DFT results

We ran r2SCAN on beta-PtO2 in Pnnm, No. 58 (temperature: 300 K) and found that its median speed (heat carriers along the best direction) is 2.9 km/s and its median lifetime (heat carriers along the best direction) is 46 ps.
In the lab, IrGa (Pm-3m) shows a formation enthalpy of -86.6 kJ/mol (by direct synthesis calorimetry). When CsCl-type IrGa in Pm-3m is calculated with the RPA on formation and cohesion (on r2SCAN's orbitals), the cohesive energy by the RPA is 5.44 eV per atom and the formation energy by the RPA is -0.457 eV per atom.
We ran r2SCAN on Pd7Bi in Fm-3m, No. 225 and found that its field gradient Vzz (Bi) is 0.00 ×10²¹ V/m².
We ran r2SCAN on Ca3AlN3 in P21/c, No. 14 and found that its net magnetic moment is 0.00 μB per atom.